Calculated properties

PBE gives tetragonal CeAu₂Si₂ in I4/mmm, no. 139 a total magnetic moment per atom of 0.00 μB per atom. r2SCAN gives fcc copper (+2.25% isotropic strain within the (001) plane) an electrical resistivity at 300 K of 1.8 micro-ohm cm. As measured, unstrained Cu (Fm-3m) has a resistivity of 1.72 μΩ cm (OFHC copper). LAK predicts that a 2D sheet of orthorhombic boron nitride in Fmm2, no. 42 (thickness 1 layer) (remark: doubtful: it includes the strain energy of another functional's geometry) has a cleavage energy of 0.16 J/m². HSE06 defect energies in mass action gives the 4H polytype of SiC containing 10^20.24 Al dopant atoms/cm³ after 2200 °C growth in a 10^−1 bar hydrogen ambient with anion share 1 followed by annealing at 1200 °C (remark: hydrogen from H2 or its compound with the anion, whichever gives it the lower chemical potential) a decimal logarithm of the hole number density per cubic centimetre of 19.28, a log₁₀ of the solubility C_sol in cm⁻³ of 20.30 and a supersaturation Δμ of -0.0581 eV. PBE predicts that hexagonal sodium chloride in P6₃/mmc, no. 194 has a mean atomic volume of 28.0 Å3/atom. In experiments on NaCl (Fm-3m), the volume is 22.43 Å³/atom (298 K, diffraction). PET-OMAD-S (machine-learned potential) predicts that tetragonal HfZrNi₂Sn₂ in P4̄m2, no. 115 has a K0 of 126 GPa. PBE gives SrCa2CrO5 in I4/mcm a heat of formation of -2.59 eV per atom. optB88-vdW predicts that tetragonal BaRhGe in P4/nmm, no. 129 has a total magnetic moment per atom of 0.00 μB per atom. r2SCAN gives trigonal In₂TeSe₂ in P3m1, no. 156 a total magnetic moment per atom of 0.00 μB per atom. r2SCAN predicts that trigonal MnCrTe₂ in P3̄m1, no. 164 has a D_calc of 6.25 g/cm³, a cohesive energy of 3.23 eV per atom and a density of states at the Fermi energy of 0.42 per eV per atom. PBEsol gives tetragonal Ti₂CuAl in I4/mmm, no. 139 a min. optical phonon freq. at Γ (imag. as negative) of 164.2 cm^-1. r2SCAN+rVV10 gives alpha-molybdenum ditelluride a D_calc of 7.54 g/cm³, an energy above the convex hull of competing phases of -78 meV/atom and a cohesive energy of 3.94 eV per atom. In the lab, MoTe2 (P63/mmc) shows a density of 7.7 g/cm³ and a cohesive energy of 4.05 eV per atom (heats of formation). r2SCAN+rVV10 predicts that orthorhombic CsLuCdTe₂Se in Cmcm, no. 63 has a heat of formation of -1.34 eV per atom. PBEsol predicts that tetragonal B₂NP in P4̄m2, no. 115 (under uniaxial strain of +4.5% in the [001] direction) has a mean atomic volume of 8.8 Å3/atom. PET-OMat-S (machine-learned potential) predicts that α-alane (AlH₃) has a heat of formation of -0.03 eV per atom. Measurements on it find a formation enthalpy of -11 kJ/mol. r2SCAN+rVV10 predicts that BaNiF4 in Cmc21 has a D_calc of 5.33 g/cm³, an energy above the convex hull of competing phases of 6 meV/atom and a cohesive energy of 5.06 eV per atom. PET-MAD-S 1.6 (machine-learned potential) predicts that CsCl-type ruthenium monosilicide in Pm3̄m, no. 221 has a mean atomic volume of 12.4 Å3/atom. EAM (force field) gives B11 ZrAg (remark: doubtful: it relaxed to a cell whose proportions differ from the given one's by over 8%) a mean atomic volume of 20.4 Å3/atom. Experimentally, it has a volume of 19.85 Å³/atom (diffraction). PBE gives defect chalcopyrite cadmium indium telluride a total magnetic moment per atom of 0.00 μB per atom. PBE gives rhombohedral InAlN₂ in R3m, no. 160 (+3% isotropic strain within the (0001) plane) a hole effective mass (harmonic mean over directions) of 0.315 mₑ. r2SCAN+rVV10 gives rhombohedral potassium germanium bromide in R3c, no. 161 a theoretical min. direct gap of 1.95 eV. r2SCAN+rVV10 gives a (331) slab of cubic LiRuGa₂ in Fm3̄m, no. 225 a specific surface energy of 1.33 J/m². r2SCAN+rVV10 predicts that monoclinic AgAuSe₃ in P2₁/m, no. 11 has a mean atomic volume of 24.6 Å3/atom. Boltzmann equation in r2SCAN+rVV10 gives GaZrS3 in R3m an average lattice thermal conductivity at 300 K from the Boltzmann transport equation with r2SCAN of 12.30 W/mK, an off-diagonal fraction κOD/κL at 300 K (BTE, r2SCAN) of 1 % and a r2SCAN+vdW average phonon linewidth-to-frequency ratio at 300 K of 2.4 %. r2SCAN gives orthorhombic TaMoB₂ in Amm2, no. 38 (substrate: Si(111)) a lattice mismatch strain with Si(111) at the best simple match of 22.1 % and a minimal coincident interface area (MCIA) with Si(111) at 2% tolerance of 180 Å². PBE predicts that cubic lithium metal in Im3̄m, no. 229 (at p = 2 GPa) has a mean atomic volume of 18.0 Å3/atom. In experiments on Li (Im-3m) at ambient pressure, the volume is 21.63 Å³/atom (293 K, diffraction). PBEsol gives rhombohedral thallium bismuth sulfide in R3̄m, no. 166 (remark: without LO-TO splitting) a highest Γ-point phonon frequency of 237 cm^-1. r2SCAN gives CaHgB4O8 in P-1 a theoretical VBM–CBM gap of 3.95 eV. LDA predicts that cubic HfNiSi in F4̄3m, no. 216 has a mean atomic volume of 15.3 Å3/atom. HSE06 gives cubic TiIrBi in F4̄3m, no. 216 a theoretical min. direct gap of 1.38 eV. HSEsol predicts that Ge-site Bi (3-fold site) in trigonal SnSi₂CGe₂ in P3m1, no. 156 ((0001) biaxial strain ε∥ = -2% (ordered-cell indexing), 1 of 8 sublattice sites) has a theoretical E_gap (HOMO-LUMO) of 0.000 eV. r2SCAN gives tetragonal GdRu₂P₂ in I4/mmm, no. 139 a D_calc of 8.87 g/cm³, an energy above the convex hull of competing phases of -44 meV/atom, a cohesive energy of 5.79 eV per atom and a density of states at the Fermi energy of 0.30 per eV per atom.